Computed values

We ran r2SCAN, quasi-harmonic to first order, at constant pressure, with the electrons' part, if any on AlRuReSi$_{2}$ (I4mm) and found that its heat capacity at constant pressure at room temperature (r2SCAN) is 108.0 J/(mol K).
When Sn$_{4}$AgCu$_{3}$La$_{2}$ (P$\bar{4}$m2) is calculated with r2SCAN meta-GGA, the energy above hull (E$_{hull}$) is 10 meV/atom, the cohesion energy is 4.03 eV atom⁻¹, the DOS(E$_{F}$) is 0.35 per eV per atom, the band value of the electronic specific heat coefficient is 8.2 mJ/(mol K²), the ρ is 7.86 g/cc and the E$_{form}$ (SOC) is -0.485 eV atom⁻¹.
When ordered Hf$_{0.5}$Ti$_{0.5}$W$_{3}$ (Cmmm) is calculated with PBEsol+DMFT, the electronic specific heat coefficient is 7.172 mJ/(mol K²).
We ran r2SCAN meta-GGA on Ag2InAl (C2/m) and found that its energy above hull (E$_{hull}$) is 89 meV/atom, its cohesion energy is 2.90 eV atom⁻¹, its DOS(E$_{F}$) is 0.31 per eV per atom, its band value of the electronic specific heat coefficient is 2.96 mJ/(mol K²) and its ρ is 7.95 g/cc.
When InAuAg$_{2}$Mg$_{2}$Sc$_{2}$ (P$\bar{4}$m2) is calculated with r2SCAN meta-GGA, the energy above hull (E$_{hull}$) is 23 meV/atom, the cohesion energy is 3.33 eV atom⁻¹, the DOS(E$_{F}$) is 0.47 per eV per atom, the band value of the electronic specific heat coefficient is 8.80 mJ/(mol K²), the ρ is 7.12 g/cc and the E$_{form}$ (SOC) is -0.457 eV atom⁻¹.
We ran r2SCAN meta-GGA on AlIn$_{4}$Zn$_{3}$Ba$_{2}$ (P$\bar{4}$m2) and found that its energy above hull (E$_{hull}$) is 33 meV/atom, its cohesion energy is 2.57 eV atom⁻¹, its DOS(E$_{F}$) is 0.35 per eV per atom, its band value of the electronic specific heat coefficient is 8.2 mJ/(mol K²) and its ρ is 6.19 g/cc.
When ordered Ba$_{0.3}$Sr$_{0.7}$ (Amm2) is calculated with r2SCAN meta-GGA, the energy above hull (E$_{hull}$) is 0.0 meV/atom, the cohesion energy is 1.91 eV atom⁻¹, the DOS(E$_{F}$) is 0.52 per eV per atom, the band value of the electronic specific heat coefficient is 1.22 mJ/(mol K²) and the ρ is 2.87 g/cc.
When Mn$_{2}$WB (Cmcm) is calculated with r2SCAN meta-GGA, the energy above hull (E$_{hull}$) is 68 meV/atom, the cohesion energy is 5.36 eV atom⁻¹, the DOS(E$_{F}$) is 0.47 per eV per atom, the band value of the electronic specific heat coefficient is 4.40 mJ/(mol K²), the ρ is 11.68 g/cc and the E$_{form}$ (SOC) is -0.193 eV atom⁻¹.
We ran PBEsol+DMFT on Pr2Ru2Al2C (C2/m) and found that its electronic specific heat coefficient is 9.373 mJ/(mol K²).
When delta1-MoN is calculated with PBEsol+DMFT, the electronic specific heat coefficient is 3.012 mJ/(mol K²).
When Au$_{2}$Pt$_{2}$Sr$_{3}$Ge$_{4}$ (Immm) is calculated with r2SCAN meta-GGA, the energy above hull (E$_{hull}$) is 15 meV/atom, the cohesion energy is 4.34 eV atom⁻¹, the DOS(E$_{F}$) is 0.46 per eV per atom, the band value of the electronic specific heat coefficient is 12.1 mJ/(mol K²), the ρ is 8.87 g/cc and the E$_{form}$ (SOC) is -0.781 eV atom⁻¹.
When Cu$_{2}$Mg$_{3}$ (P4/mbm) is calculated with r2SCAN meta-GGA, the energy above hull (E$_{hull}$) is 54 meV/atom, the cohesion energy is 2.63 eV atom⁻¹, the DOS(E$_{F}$) is 0.26 per eV per atom, the band value of the electronic specific heat coefficient is 3.10 mJ/(mol K²) and the ρ is 3.93 g/cc.
We ran r2SCAN meta-GGA on Zr2Ni3Ga5 (Cmc21) and found that its energy above hull (E$_{hull}$) is 19 meV/atom, its cohesion energy is 4.53 eV atom⁻¹, its DOS(E$_{F}$) is 0.36 per eV per atom, its band value of the electronic specific heat coefficient is 8.6 mJ/(mol K²) and its ρ is 7.86 g/cc.
We ran r2SCAN meta-GGA on Ta$_{2}$TiSi$_{6}$ (C222) and found that its energy above hull (E$_{hull}$) is 0.0 meV/atom, its cohesion energy is 5.90 eV atom⁻¹, its DOS(E$_{F}$) is 0.21 per eV per atom, its band value of the electronic specific heat coefficient is 4.41 mJ/(mol K²), its ρ is 7.48 g/cc and its E$_{form}$ (SOC) is -0.495 eV atom⁻¹.
We ran r2SCAN+rVV10 on glassy Ti$_{19.1}$Ta$_{10.3}$Nb$_{1.9}$O$_{68.7}$ (remark: a learned potential made the glass) and found that its vibrational entropy (300 K) is 2.23 k_B per atom and its ZPVE is 73.5 meV/atom.
We ran PBEsol+DMFT on Au$_{5}$Rh$_{3}$ (I$\bar{4}$m2) and found that its electronic specific heat coefficient is 26.896 mJ/(mol K²).
We ran r2SCAN meta-GGA on Y3Pd2Zn3 (P-62m) and found that its energy above hull (E$_{hull}$) is 86 meV/atom, its cohesion energy is 3.72 eV atom⁻¹, its DOS(E$_{F}$) is 0.55 per eV per atom, its band value of the electronic specific heat coefficient is 10.32 mJ/(mol K²) and its ρ is 6.70 g/cc.
We ran r2SCAN meta-GGA on Ba3HfF10 (Cmcm) and found that its S$_{vib}$ at 50 K is 45 J/(mol K), its S$_{vib}$ at 100 K is 130 J/(mol K), its S$_{vib}$ at 200 K is 287 J/(mol K), its S$_{vib}$ at 298 K is 403 J/(mol K), its S$_{vib}$ at 600 K is 631 J/(mol K) and its S$_{vib}$ at 1000 K is 806 J/(mol K).
We ran r2SCAN meta-GGA on Rh$_{4}$CoCr$_{3}$ (I4/mmm) and found that its cohesion energy is 4.73 eV atom⁻¹, its DOS(E$_{F}$) is 0.83 per eV per atom, its band value of the electronic specific heat coefficient is 15.60 mJ/(mol K²) and its ρ is 9.81 g/cc.
We ran DFT (PBEsol) on 3R β-CuCNS (R3m) and found that its lowest optical-branch frequency at the BZ center (negative for an imaginary mode) is 129.3 cm-1, its directionally averaged linear coefficient of thermal expansion (CTE) at room temperature is 9.812 ppm/°C, its CTE perpendicular to c at room temperature is 18.17 ppm/°C, its CTE ∥ c at room temperature is -6.906 ppm/°C, its Grüneisen constant γ at room temperature is 0.726 and its constant-pressure heat capacity at room temperature is 77.92 J/(mol K).
We ran r2SCAN meta-GGA on PtSnCa$_{2}$O$_{6}$ (C2/m) and found that its directionally averaged linear coefficient of thermal expansion (CTE) at room temperature is 7.685 ppm/°C, its Grüneisen constant γ at room temperature is 1.350, its constant-pressure heat capacity at room temperature is 193.7 J/(mol K) and its entropy at 298.15 K is 182.7 J/(mol K).
We ran r2SCAN meta-GGA on Pt$_{3}$IrMg$_{4}$ (P4/mmm) and found that its energy above hull (E$_{hull}$) is 26 meV/atom, its cohesion energy is 4.63 eV atom⁻¹, its DOS(E$_{F}$) is 0.30 per eV per atom, its band value of the electronic specific heat coefficient is 5.60 mJ/(mol K²), its ρ is 11.94 g/cc and its E$_{form}$ (SOC) is -0.721 eV atom⁻¹.
We ran PBEsol+DMFT on Ni$_{4}$N (Pm$\bar{3}$m) and found that its electronic specific heat coefficient is 27.885 mJ/(mol K²).
When V$_{2}$MnTe$_{4}$ (Fd$\bar{3}$m) is calculated with r2SCAN+rVV10, the energy above hull (E$_{hull}$) is 66 meV/atom, the cohesion energy is 3.85 eV atom⁻¹, the DOS(E$_{F}$) is 0.89 per eV per atom, the band value of the electronic specific heat coefficient is 14.77 mJ/(mol K²), the ρ is 5.88 g/cc and the E$_{form}$ (SOC) is -0.506 eV atom⁻¹.
We ran PBEsol+DMFT on CoIr$_{9}$Ru$_{2}$ (P4/mmm) (biaxially strained by -1% in the (100) plane) and found that its electronic specific heat coefficient is 27.68 mJ/(mol K²).
When Os$_{2}$Ti$_{5}$ (R$\bar{3}$m) is calculated with r2SCAN meta-GGA, the energy above hull (E$_{hull}$) is 0.0 meV/atom, the cohesion energy is 6.17 eV atom⁻¹, the DOS(E$_{F}$) is 0.68 per eV per atom, the band value of the electronic specific heat coefficient is 11.27 mJ/(mol K²), the ρ is 9.49 g/cc and the E$_{form}$ (SOC) is -0.502 eV atom⁻¹.
When Co$_{2}$Y$_{2}$Mg$_{3}$ (C2/m) is calculated with PBEsol+DMFT, the electronic specific heat coefficient is 17.920 mJ/(mol K²).
We ran PBEsol+DMFT on the delta-Cr (111) surface (6.8 Å slab) and found that its electronic specific heat coefficient is 5.099 mJ/(mol K²).
We ran PBEsol+DMFT on Ni2PdZn3 (P4/mmm) and found that its electronic specific heat coefficient is 6.366 mJ/(mol K²).
When Sn$_{2}$InLa$_{6}$ (P$\bar{6}$2m) is calculated with r2SCAN meta-GGA, the energy above hull (E$_{hull}$) is 0.0 meV/atom, the cohesion energy is 4.28 eV atom⁻¹, the DOS(E$_{F}$) is 0.73 per eV per atom, the band value of the electronic specific heat coefficient is 15.48 mJ/(mol K²), the ρ is 6.27 g/cc and the E$_{form}$ (SOC) is -0.670 eV atom⁻¹.
When unstrained CoPdO2 (R-3m) is measured, the Sommerfeld coefficient is 1.28 mJ/(mol K²). When CoPdO$_{2}$ delafossite (uniaxial strain ∥ [0001]: +0.5%) is calculated with PBEsol+DMFT, the electronic specific heat coefficient is 1.468 mJ/(mol K²).
In the lab, SnCdAg2S4 (orthorhombic, Cmc21) shows a density of 4.9521 g/cm³ (X-ray density). In the lab, SnCdAg2S4 (phase not stated) shows a formation enthalpy of -383.3 kJ/mol, or -0.4966 eV/atom (298 K). We ran r2SCAN+rVV10 on SnCdAg$_{2}$S$_{4}$ (Pm) and found that its energy above hull (E$_{hull}$) is 74 meV/atom, its cohesion energy is 3.30 eV atom⁻¹, its DOS(E$_{F}$) is 0.014 per eV per atom, its band value of the electronic specific heat coefficient is 0.24 mJ/(mol K²), its ρ is 4.90 g/cc and its E$_{form}$ (SOC) is -0.369 eV atom⁻¹.